Computed values

Compound	Space group	System	Theory	Remark	Result	experiment
antifluorite Li2Se	Fm-3m	+1.6% uniaxial strain along [001], other dimensions held	PBEsol	-	hole effective mass m$_h$* harmonically averaged over directions 0.563 mₑ; ΔE vs. the undeformed cell 0.916 meV/atom; σ$_{uniaxial}$ (tensile > 0) 1.073 GPa	-
fluorite-type CuAl2	Fm-3m	element: Al	r²SCAN, harmonic	-	minimum optical phonon frequency at q = 0 (r2SCAN, imaginary given as negative) 269 cm^-1; highest Γ-point phonon frequency without LO-TO splitting (r2SCAN) 291 cm^-1; lowest cell-doubling phonon frequency (r2SCAN, negative if imaginary) 113 cm^-1; frequency of the most unstable phonon mode from r2SCAN (negative, or 0 if all modes are stable) 0 cm^-1; upper limit of the r2SCAN phonon spectrum 333 cm^-1; average phonon frequency (r2SCAN) 232 cm^-1	-
rhombohedral CdCN$_2$	R$\bar{3}$m	-	BLYP	doubtful	conduction-band effective mass 0.80 mₑ	-
rutile SnO$_2$	P4$_2$/mnm	-	PET-OMAD-S (machine-learned potential)	-	G$_{VRH}$ 46.96 GPa; Hill-averaged Young's modulus 129.7 GPa; single-crystal elastic constant C11 186.7 GPa; single-crystal elastic constant C12 185.9 GPa; single-crystal elastic constant C13 136.5 GPa; single-crystal elastic constant C33 387.4 GPa	shear modulus 98 GPa (polycrystal, ultrasonic), Young's modulus 236 GPa (298 K), C11 261.7 GPa (cassiterite (rutile structure), 298 K), C12 177.2 GPa (single crystal), C13 156 GPa (single crystal, ultrasonic pulse superposition), C33 449.6 GPa (cassiterite (rutile structure), 298 K)
monoclinic WSeS	C2/m	ultrathin sheet, 4-layer stack	PBE+D3(BJ)	-	cleaving energy 0.58 J/m^2	-
LuIn3	Pm-3m	-	PBE	-	calculated density 8.79 g/cc; decomposition energy (negative if stable) -45 meV/atom; cohesive energy 3.10 eV atom⁻¹; Fermi-level density of states 0.52 per eV per atom	-
tetragonal GaAlN$_2$	P4/mmm	under uniaxial strain of +0.75% in the [110] direction	revPBE+D3(BJ)	-	ΔE vs. the undeformed cell 0.500 meV/atom; σ$_{uniaxial}$ (tensile > 0) 2.385 GPa	-
ScGaN2	R-3m	-	PBEsol on HSE06 bands + spin-orbit coupling	doubtful	mobility of holes parallel to the basal plane at room temperature 52.99 cm²/Vs; hole mobility along the c axis at room temperature 240.5 cm²/Vs; mean mobility of holes parallel to the strained plane at room temperature 52.99 cm²/Vs; hole mobility μ$_h$ normal to the plane of strain at room temperature 240.5 cm²/Vs	-
monoclinic Li$_2$CO$_3$	C2/m	-	HSE06	-	calculated E$_g$^dir 7.11 eV	Li2CO3 (C2/c): optical gap 7.5 eV (roughly, between 7.1 and 7.6 eV by the onset's assumed shape, at 295 K, by reflection electron energy loss spectroscopy)
cubic La$_6$YTh	Fm$\bar{3}$m	-	r²SCAN with the coupling to phonons	-	electronic heat capacity coefficient γ$_{el}$ (r2SCAN functional) 129.21 mJ/(mol K²)	-
ZnTe, doped with 10^18.3 cm⁻³ As and 10^17 cm⁻³ Cl, grown at 625 °C with anion share 0.8	-	-	r²SCAN	in holes, at the solubility limit	log10 doping limit (cm⁻³) 18.91	-
orthorhombic GdBrCl$_2$	Cmcm	-	r²SCAN+rVV10	-	E$_{exf}$ 15.9 meV/Å²	-